Simulation summary

Formula; Symmetry; Case; Theory; Calculated bandgap [eV]; lab value
Ba2NiP2; C2/m; -; HSE06 hybrid DFT; 0.00; -
HfTiZrNi4Sb4; I-4; -; HSE06 hybrid DFT; 0.93; -
Ni13As2; P-1; -; r2SCAN meta-GGA; 0.00; -
Cu5Au6Sb; P2/m; -; r2SCAN meta-GGA; 0.00; -
C6H5Cu2N5; P21/c; -; HSE06 hybrid DFT; 3.00; -
SrV2O5; Pmmn; -; DFT-LDA; 0.30; -
MgHgTe2; I-42d; start: HSE06; G₀W₀@HSE06 with spin-orbit coupling; 1.82; -
barium metaniobate; Pmma; -; M06-SX; 3.88; BaNb2O6 (C2221): band gap = 3.84 eV (powder, diffuse reflectance)
In8Se3; R-3m; -; HSE06 hybrid DFT; 0.00; -
TiRuSi; Pnma; -3% biaxial strain in the (001) plane; DFT (PBEsol); 0.00; -
V2P5; Pnma; -; HSE06 hybrid DFT; 0.00; -
CsAsH4; C2; -; HSE06 hybrid DFT; 2.32; -
BaNiIrP2; I-4m2; -; r2SCAN meta-GGA; 0.00; -
CaAg2SnS4; I-42m; -; r²SCAN+rVV10; 1.37; -
BAl3As2P2; Pm; -; HSE06@PBE; 1.40; -
NbS2Cl2; C2/m; -; r²SCANh; 2.42; band gap = 1.89 eV (single crystal, 298 K, indirect, optical absorption)
CsPbI2Br; Pnma; structure relaxed with r2SCAN+rVV10; G₀W₀@HSE06; 3.30; -
Au2Ge; Pbcn; -; HSE06 hybrid DFT; 0.00; -
ZrPd7Au4; P-1; -; HSE06 hybrid DFT; 0.00; -
Y3Rh8Sb4; Fm-3m; -; r2SCAN meta-GGA; 0.00; -
Sn2HfF8; C2/m; -; DFT-LDA; 3.64; -
HfSn2Te6; C2/m; -1.5% uniaxial strain along [001]; HSE06+D3(BJ); 0.00; -
KRbIn2As2O; Cm; -; HSE06 hybrid DFT; 1.47; -
In2AlGaP3As; Cm; -1% (010) biaxial strain; rVV10; 0.93; -